PET-OMAD-S (machine-learned potential) run on Ru₂CuAg (space group No. 47) finished: lowest ω_opt(Γ) (< 0 if imaginary) = 78.56 cm^-1, average linear thermal expansion coefficient at 300 K = 10.40 ×10⁻⁶ K⁻¹, Grüneisen coefficient at a temperature of 300 K = 2.149, constant-pressure heat capacity (Cp) at 300 K = 96.84 J/(mol K), absolute entropy at 298.15 K = 139.04 J/(mol K)
PBEsol run on InAlSe₂ (space group No. 160) finished: lowest ω_opt(Γ) (< 0 if imaginary) = 43.49 cm^-1, constant-pressure heat capacity (Cp) at 300 K = 98.44 J/(mol K), absolute entropy at 298.15 K = 163.64 J/(mol K)
PET-OMAD-S (machine-learned potential) run on SrF2 (space group Pnma) finished: lowest ω_opt(Γ) (< 0 if imaginary) = 54.41 cm^-1, average linear thermal expansion coefficient at 300 K = 22.80 ×10⁻⁶ K⁻¹, Grüneisen coefficient at a temperature of 300 K = 1.773, constant-pressure heat capacity (Cp) at 300 K = 70.68 J/(mol K), absolute entropy at 298.15 K = 86.82 J/(mol K) [experiment: SrF2 (Fm-3m): linear thermal expansion coefficient 17.6 10⁻⁶/K, Grüneisen parameter 1.62 (298 K, from thermal expansion, thermal and elastic data), heat capacity 69.9 J/(mol K) (295 K), standard entropy 82.13 J/(mol K) (298 K)]
PBEsol run on InGa₃Al₂Sb₆ (space group No. 25) finished: lowest ω_opt(Γ) (< 0 if imaginary) = 33.88 cm^-1, average linear thermal expansion coefficient at 300 K = 4.899 ×10⁻⁶ K⁻¹, Grüneisen coefficient at a temperature of 300 K = 0.569, constant-pressure heat capacity (Cp) at 300 K = 283.1 J/(mol K), absolute entropy at 298.15 K = 459.6 J/(mol K)
r2SCAN run on GaAl₄Sb₅ (space group No. 119) finished: lowest ω_opt(Γ) (< 0 if imaginary) = 51.35 cm^-1, average linear thermal expansion coefficient at 300 K = 4.411 ×10⁻⁶ K⁻¹, Grüneisen coefficient at a temperature of 300 K = 0.566, constant-pressure heat capacity (Cp) at 300 K = 229.5 J/(mol K), absolute entropy at 298.15 K = 340.1 J/(mol K)
PET-OMAD-S (machine-learned potential) run on alpha-titanium (Ti) (space group No. 194) finished: lowest ω_opt(Γ) (< 0 if imaginary) = 135.9 cm^-1, average linear thermal expansion coefficient at 300 K = 3.934 ×10⁻⁶ K⁻¹, Grüneisen coefficient at a temperature of 300 K = 0.554, constant-pressure heat capacity (Cp) at 300 K = 23.33 J/(mol K), absolute entropy at 298.15 K = 30.18 J/(mol K) [experiment: linear thermal expansion coefficient 8.9 10⁻⁶/K (hcp, 293 to 473 K), Grüneisen parameter 1.18, heat capacity 25 J/(mol K) (298.15 K, evaluated compilation), standard entropy 30.63 J/(mol K) (α, 298 K)]
PET-OMAD-S (machine-learned potential) run on ZrSnO₄ (space group No. 14) finished: lowest ω_opt(Γ) (< 0 if imaginary) = 73.61 cm^-1, average linear thermal expansion coefficient at 300 K = 3.517 ×10⁻⁶ K⁻¹, Grüneisen coefficient at a temperature of 300 K = 0.775, constant-pressure heat capacity (Cp) at 300 K = 116.28 J/(mol K), absolute entropy at 298.15 K = 116.04 J/(mol K)
PET-OMAD-S (machine-learned potential) run on hexagonal potassium bismuthide (K3Bi) (space group No. 194) finished: lowest ω_opt(Γ) (< 0 if imaginary) = 28.32 cm^-1, average linear thermal expansion coefficient at 300 K = 35.64 ×10⁻⁶ K⁻¹, basal-plane linear expansion coefficient α_⊥ at 300 K = 42.19 ×10⁻⁶ K⁻¹, c-axis coefficient of thermal expansion (CTE) at 300 K = 22.55 ×10⁻⁶ K⁻¹, Grüneisen coefficient at a temperature of 300 K = 1.210, constant-pressure heat capacity (Cp) at 300 K = 102.32 J/(mol K)
r2SCAN run on alpha-ZrSi (space group Pnma) finished: lowest ω_opt(Γ) (< 0 if imaginary) = 151.0 cm^-1, average linear thermal expansion coefficient at 300 K = 7.304 ×10⁻⁶ K⁻¹, Grüneisen coefficient at a temperature of 300 K = 1.575, constant-pressure heat capacity (Cp) at 300 K = 44.50 J/(mol K), absolute entropy at 298.15 K = 47.26 J/(mol K) [experiment: ZrSi (phase not stated): linear thermal expansion coefficient 8.3 10⁻⁶/K]
PBEsol run on GaB₂NP₂ (space group No. 156) finished: lowest ω_opt(Γ) (< 0 if imaginary) = 141.5 cm^-1, average linear thermal expansion coefficient at 300 K = 3.373 ×10⁻⁶ K⁻¹, basal-plane linear expansion coefficient α_⊥ at 300 K = 3.479 ×10⁻⁶ K⁻¹, c-axis coefficient of thermal expansion (CTE) at 300 K = 3.161 ×10⁻⁶ K⁻¹, Grüneisen coefficient at a temperature of 300 K = 0.748, constant-pressure heat capacity (Cp) at 300 K = 95.46 J/(mol K)
r2SCAN run on CsBr (space group R3m) finished: lowest ω_opt(Γ) (< 0 if imaginary) = 44.73 cm^-1, average linear thermal expansion coefficient at 300 K = 34.63 ×10⁻⁶ K⁻¹, basal-plane linear expansion coefficient α_⊥ at 300 K = 33.52 ×10⁻⁶ K⁻¹, c-axis coefficient of thermal expansion (CTE) at 300 K = 36.85 ×10⁻⁶ K⁻¹, Grüneisen coefficient at a temperature of 300 K = 1.454, constant-pressure heat capacity (Cp) at 300 K = 51.76 J/(mol K) [experiment: CsBr (CsCl type, Pm-3m): Grüneisen parameter 2.05 (270 K, thermal expansion); CsBr (Pm-3m): linear thermal expansion coefficient 47 10⁻⁶/K (300 K), heat capacity 52.93 J/(mol K) (298 K); CsBr (cubic, Pm-3m): linear thermal expansion coefficient 48 10⁻⁶/K (single crystal)]
r2SCAN run on fluorite-type PtSn₂ (space group No. 225) finished: lowest ω_opt(Γ) (< 0 if imaginary) = 128.9 cm^-1, average linear thermal expansion coefficient at 300 K = 11.91 ×10⁻⁶ K⁻¹, Grüneisen coefficient at a temperature of 300 K = 2.101, constant-pressure heat capacity (Cp) at 300 K = 75.21 J/(mol K), absolute entropy at 298.15 K = 129.15 J/(mol K)
PET-OMAD-S (machine-learned potential) run on TlSiP (space group R3m) finished: lowest ω_opt(Γ) (< 0 if imaginary) = 30.15 cm^-1, average linear thermal expansion coefficient at 300 K = 4.291 ×10⁻⁶ K⁻¹, basal-plane linear expansion coefficient α_⊥ at 300 K = -0.852 ×10⁻⁶ K⁻¹, c-axis coefficient of thermal expansion (CTE) at 300 K = 14.58 ×10⁻⁶ K⁻¹, Grüneisen coefficient at a temperature of 300 K = 0.518, constant-pressure heat capacity (Cp) at 300 K = 66.93 J/(mol K)
PET-OMAD-S (machine-learned potential) run on ZrPdSi (space group Pnma) finished: lowest ω_opt(Γ) (< 0 if imaginary) = 112.9 cm^-1, average linear thermal expansion coefficient at 300 K = 8.825 ×10⁻⁶ K⁻¹, Grüneisen coefficient at a temperature of 300 K = 1.764, constant-pressure heat capacity (Cp) at 300 K = 68.85 J/(mol K), absolute entropy at 298.15 K = 84.48 J/(mol K)
r2SCAN run on YWN₃ (space group No. 11) finished: lowest ω_opt(Γ) (< 0 if imaginary) = 80.48 cm^-1, average linear thermal expansion coefficient at 300 K = 4.131 ×10⁻⁶ K⁻¹, Grüneisen coefficient at a temperature of 300 K = 0.601, constant-pressure heat capacity (Cp) at 300 K = 91.60 J/(mol K), absolute entropy at 298.15 K = 99.75 J/(mol K)
PET-OMAD-S (machine-learned potential) run on germanium-III (Ge) finished: lowest ω_opt(Γ) (< 0 if imaginary) = 29.91 cm^-1, average linear thermal expansion coefficient at 300 K = 11.87 ×10⁻⁶ K⁻¹, Grüneisen coefficient at a temperature of 300 K = 0.977, constant-pressure heat capacity (Cp) at 300 K = 23.76 J/(mol K), absolute entropy at 298.15 K = 36.23 J/(mol K) [experiment: Ge (Fd-3m): linear thermal expansion coefficient 5.7 10⁻⁶/K (300 K), Grüneisen parameter 0.72 (298 K), standard entropy 31.09 J/(mol K) (298.15 K, evaluated compilation); Ge (diamond, Fd-3m): heat capacity 23.2 J/(mol K) (300 K)]
PBEsol run on GaAl₂As₃ (space group No. 21) finished: lowest ω_opt(Γ) (< 0 if imaginary) = 76.36 cm^-1, average linear thermal expansion coefficient at 300 K = 4.571 ×10⁻⁶ K⁻¹, Grüneisen coefficient at a temperature of 300 K = 0.599, constant-pressure heat capacity (Cp) at 300 K = 135.12 J/(mol K), absolute entropy at 298.15 K = 176.58 J/(mol K)
PET-OMAD-S (machine-learned potential) run on NiB (space group Cmcm) finished: lowest ω_opt(Γ) (< 0 if imaginary) = 209.4 cm^-1, average linear thermal expansion coefficient at 300 K = 7.976 ×10⁻⁶ K⁻¹, Grüneisen coefficient at a temperature of 300 K = 1.643, constant-pressure heat capacity (Cp) at 300 K = 37.42 J/(mol K), absolute entropy at 298.15 K = 34.12 J/(mol K) [experiment: heat capacity 34.63 J/(mol K) (298.15 K), standard entropy 30.13 J/(mol K) (298.15 K)]
PET-OMAD-S (machine-learned potential) run on CaMg₂Sb₂ (space group No. 164) finished: lowest ω_opt(Γ) (< 0 if imaginary) = 77.16 cm^-1, average linear thermal expansion coefficient at 300 K = 16.16 ×10⁻⁶ K⁻¹, basal-plane linear expansion coefficient α_⊥ at 300 K = 10.72 ×10⁻⁶ K⁻¹, c-axis coefficient of thermal expansion (CTE) at 300 K = 27.04 ×10⁻⁶ K⁻¹, Grüneisen coefficient at a temperature of 300 K = 1.356, constant-pressure heat capacity (Cp) at 300 K = 120.70 J/(mol K)
PBEsol run on Ba₂TiPtO₆ (space group No. 225) finished: lowest ω_opt(Γ) (< 0 if imaginary) = 127.3 cm^-1, average linear thermal expansion coefficient at 300 K = 8.786 ×10⁻⁶ K⁻¹, Grüneisen coefficient at a temperature of 300 K = 1.806, constant-pressure heat capacity (Cp) at 300 K = 205.1 J/(mol K), absolute entropy at 298.15 K = 221.0 J/(mol K), refractive index difference n_e − n_o = 0.000
PET-OMAD-S (machine-learned potential) run on Sc₂YN₃ (space group No. 11) finished: lowest ω_opt(Γ) (< 0 if imaginary) = 145.2 cm^-1, average linear thermal expansion coefficient at 300 K = 8.682 ×10⁻⁶ K⁻¹, Grüneisen coefficient at a temperature of 300 K = 1.810, constant-pressure heat capacity (Cp) at 300 K = 119.40 J/(mol K), absolute entropy at 298.15 K = 105.90 J/(mol K)
r2SCAN run on Al5P3As2 (space group I-4m2) finished: lowest ω_opt(Γ) (< 0 if imaginary) = 82.05 cm^-1, average linear thermal expansion coefficient at 300 K = 3.299 ×10⁻⁶ K⁻¹, Grüneisen coefficient at a temperature of 300 K = 0.515, constant-pressure heat capacity (Cp) at 300 K = 210.9 J/(mol K), absolute entropy at 298.15 K = 233.7 J/(mol K)
PBEsol run on MgPb₂SSe₂ (space group No. 164) finished: lowest ω_opt(Γ) (< 0 if imaginary) = 49.20 cm^-1, average linear thermal expansion coefficient at 300 K = 17.56 ×10⁻⁶ K⁻¹, basal-plane linear expansion coefficient α_⊥ at 300 K = 15.95 ×10⁻⁶ K⁻¹, c-axis coefficient of thermal expansion (CTE) at 300 K = 20.79 ×10⁻⁶ K⁻¹, Grüneisen coefficient at a temperature of 300 K = 1.943, constant-pressure heat capacity (Cp) at 300 K = 149.40 J/(mol K)
PBEsol run on ScAuIn (space group No. 216) finished: lowest ω_opt(Γ) (< 0 if imaginary) = 133.3 cm^-1, average linear thermal expansion coefficient at 300 K = 11.12 ×10⁻⁶ K⁻¹, Grüneisen coefficient at a temperature of 300 K = 1.691, constant-pressure heat capacity (Cp) at 300 K = 75.48 J/(mol K), absolute entropy at 298.15 K = 121.05 J/(mol K)